Computed values

formula	symmetry	system	theory	result	measured
bulk NiBi₂	-	-	DFT (r2SCAN)	relative formation volume -14.1 %; formation enthalpy ΔH_f 6.12 kJ/mol; energy above the convex hull of competing phases 6.0 kJ/mol; elastic modulus 49.9 GPa; modulus of hydrostatic compression 43 GPa; elastic shear modulus 19 GPa	-
Y₂NiRh	P4/mmm, No. 123	-	DFT (r2SCAN)	energy above the convex hull 38 meV/atom; atomization energy per atom 5.17 eV atom⁻¹; density of states at the Fermi level 0.56 per eV per atom; bare Sommerfeld coefficient 5.28 mJ/(mol K²); ρ_calc 7.19 g/cc	-
Ta2Ni9Al	P4/mmm	-	DFT (r2SCAN)	energy above the convex hull 44 meV/atom; atomization energy per atom 5.46 eV atom⁻¹; density of states at the Fermi level 0.62 per eV per atom; bare Sommerfeld coefficient 17.5 mJ/(mol K²); ρ_calc 10.86 g/cc; formation energy with SOC -0.351 eV atom⁻¹	-
Y3CAs	Cmcm	-	DFT (r2SCAN)	energy above the convex hull 30 meV/atom; atomization energy per atom 5.52 eV atom⁻¹; density of states at the Fermi level 0.44 per eV per atom; bare Sommerfeld coefficient 5.20 mJ/(mol K²); ρ_calc 5.37 g/cc	-
Cu₂HgSnTe₃Se	Cm, No. 8	-	r2SCAN+rVV10	energy above the convex hull 16 meV/atom; atomization energy per atom 3.03 eV atom⁻¹; density of states at the Fermi level 0.03 per eV per atom; bare Sommerfeld coefficient 0.48 mJ/(mol K²); ρ_calc 6.66 g/cc; formation energy with SOC -0.196 eV atom⁻¹	-
Sc₂MoGa₅(1 0 0) slab	I4mm, No. 107	12.3 Å film	PBEsol+DMFT	Sommerfeld coefficient γ 12.208 mJ/(mol K²)	-
Hf₄RhZn	P4/mmm, No. 123	-	PBEsol+DMFT	Sommerfeld coefficient γ 8.700 mJ/(mol K²)	-
Zr2Sn	I4/mmm	-	DFT (PBEsol)	lowest optical phonon frequency at Γ (imaginary shown as negative) 158.4 cm-1; linear CTE α_avg (300 K) 8.541 ×10⁻⁶ K⁻¹; average Grüneisen parameter at 300 K 1.510; heat capacity at 300 K under constant pressure 74.28 J/(mol K); 298.15 K entropy 108.93 J/(mol K)	-
Ag2NiAlTe4	C2	-	PBEsol+DMFT	Sommerfeld coefficient γ 14.880 mJ/(mol K²)	-
GaAlGe	Pnma, No. 62	-	DFT (r2SCAN)	energy above the convex hull 133 meV/atom; atomization energy per atom 3.30 eV atom⁻¹; density of states at the Fermi level 0.25 per eV per atom; bare Sommerfeld coefficient 1.74 mJ/(mol K²); ρ_calc 4.71 g/cc	-
Rh	-	-	PBEsol+DMFT	Sommerfeld coefficient γ 3.656 mJ/(mol K²)	Sommerfeld coefficient 4.7 mJ/(mol K²) (fcc)
CaNi₂As₂	I4/mmm, No. 139	-	DFT (r2SCAN)	superconducting gap Δ 0.12 meV; relative width of the superconducting gap distribution 100 %; λ_L 50 nm; ξ 630 nm; Sommerfeld constant γ including the electron-phonon factor (1 + λ) 8.0 mJ/(K² mol of formula units); spin-summed density of states at the Fermi energy 0.44 per eV per atom	Sommerfeld coefficient 9.3 mJ/(mol K²) (from 2 to 10 K, from the heat capacity, on a single crystal)